## LaLuAl$_{2}$O$_{6}$ [No. 146]
GGA-PBE results
density: 7.145 g/cm^3
mean NN distance: 1.987 Å
lattice constant a: 5.333 Å
lattice parameter c: 13.13 Å
mean bond length at the Lu site for 6-fold coordination: 2.297 Å
mean bond length at the La site for 6-fold coordination: 2.520 Å

## Li$_{4}$Mn$_{2}$As$_{3}$ [No. 44]
r²SCAN results
energy relative to competing phases: 8 meV per atom
D(E$_{F}$): 0.23 per eV per atom

## brannerite-type MgV2O6 [C2/m]
r²SCAN results
formation energy per atom: -2.68 eV atom⁻¹
experiment: formation enthalpy -2200 kJ/mol (298 K, Kubaschewski's thermochemical tables)

## PtCdIn [F-43m]
r²SCAN results
flat-surface absorptance averaged over the solar spectrum: 22 %
LSPR quality factor −ε′/ε″ (λ = 633 nm): 2.53
reflectance R at λ = 633 nm: 85 %
luminous transmittance in daylight (10 nm film): 44 %
difference in reflectivity between polarization directions at a wavelength of 633 nm: 0 points
intermediate-to-maximum principal plasma frequency ratio: 1

## Ta3Sn [Pm-3n]
r2SCAN+rVV10 results
formation energy per atom: -0.10 eV atom⁻¹

## YBe$_{4}$Al$_{4}$P$_{8}$ [No. 164]
a learned potential, Reuss's bound at 300 K, on a structure that the potential relaxed and DFT didn't results
Reuss bulk modulus at 300 K from a machine-learning interatomic potential: 89.7 GPa

## Ga$_{2}$AlAs$_{2}$Sb [No. 119]
optB88-vdW results
lowest optical phonon frequency at Γ (imaginary shown as negative): 57.03 1/cm

## CaPdSb [No. 62]
GGA-PBE results
density: 6.44 g/cm^3
energy relative to competing phases: -116 meV per atom
atomisation energy per atom: 3.70 eV atom⁻¹
D(E$_{F}$): 0.49 per eV per atom

## Ta$_{3}$Ni [No. 221], in the Mo$_{3}$Ni lattice
GGA-PBEsol results
density of states N(E) averaged over approximately E$_{F}$ ± 0.2 eV: 1.063 states/eV per atom
mean Fermi speed: 4.155 10⁵ m/s
maximum site-projected spin moment: 0.000 Bohr magnetons

## V$_{2}$TaNbC$_{4}$ [No. 123]
r²SCAN results
computed E$_{gap}$: 0.00 eV

## SrCu$_{2}$Ge$_{2}$ [No. 139], in the LaCu$_{2}$Ge$_{2}$ lattice
GGA-PBEsol results
mean NN distance: 2.589 Å
average distance from the Sr site to its 16 nearest neighbors: 3.246 Å

## Mo$_{2}$AlB [No. 194]
GGA-PBEsol results
computed E$_{gap}$: 0.00 eV

## NaTlO2 [R-3m]
GGA-PBEsol results
lowest optical phonon frequency at Γ (imaginary shown as negative): 132.3 1/cm
Tr(κ$_{L}$)/3 at 300 K: 5.383 W m⁻¹ K⁻¹
in-plane (⊥ c) lattice thermal conductivity at 300 K: 6.288 W m⁻¹ K⁻¹
κ$_{L}$ along the c axis at 300 K: 3.572 W m⁻¹ K⁻¹
average lattice thermal conductivity of the isotopically pure crystal at 300 K: 5.389 W m⁻¹ K⁻¹

## Pd$_{2}$Hg [No. 62]
r2SCAN+rVV10 results
density: 14.01 g/cm^3
atomisation energy per atom: 3.44 eV atom⁻¹
D(E$_{F}$): 0.27 per eV per atom

## LiMg$_{2}$P$_{2}$ [No. 139]
r2SCAN+rVV10 results
lowest optical phonon frequency at Γ (imaginary shown as negative): -145.3 1/cm

## RbCdSb [P-6m2]
r2SCAN+rVV10 results
average volume per atom: 36.8 Å^3/atom

## K$_{2}$AgCoBr$_{6}$ [No. 14]
r2SCAN+rVV10 results
density: 4.36 g/cm^3
energy relative to competing phases: 20 meV per atom
atomisation energy per atom: 2.96 eV atom⁻¹
D(E$_{F}$): 0.16 per eV per atom

## Zr$_{5}$Al$_{3}$B [No. 193], compare: mixture
RPBE results
V$_{RPBE}$: 19.34 Å^3/atom
RPBE formation energy: -0.479 eV atom⁻¹

## Ba$_{2}$CaCl$_{6}$ [No. 225]
GGA-PBE results
density: 3.42 g/cm^3
energy relative to competing phases: 205 meV per atom
atomisation energy per atom: 3.95 eV atom⁻¹

## SrICl [No. 62]
r2SCAN+rVV10 results
magnetic moment: 0.00 Bohr magnetons per atom

## WMo$_{3}$ [No. 123]
GGA-PBEsol results
average volume per atom: 15.4 Å^3/atom

## AlBN$_{2}$ (11-20) surface [No. 160], 4.3-Å-thick slab
GGA-PBEsol results
computed min. direct gap: 0.924 eV

## Sc$_{4}$Mn$_{4}$Si$_{7}$ [No. 139]
r²SCAN results
average volume per atom: 14.9 Å^3/atom

## CaMg$_{2}$N$_{2}$ [No. 164], -0.8% biaxial strain parallel to (0001)
PBEsol on HSE06 bands + SOC results
spherically averaged electron mobility μ$_{n}$ (300 K): 308.9 cm²/(V s)
electron mobility (strain-plane average, 300 K): 276.1 cm²/(V s)
electron drift mobility at 300 K, perpendicular to the strain plane: 374.3 cm²/(V s)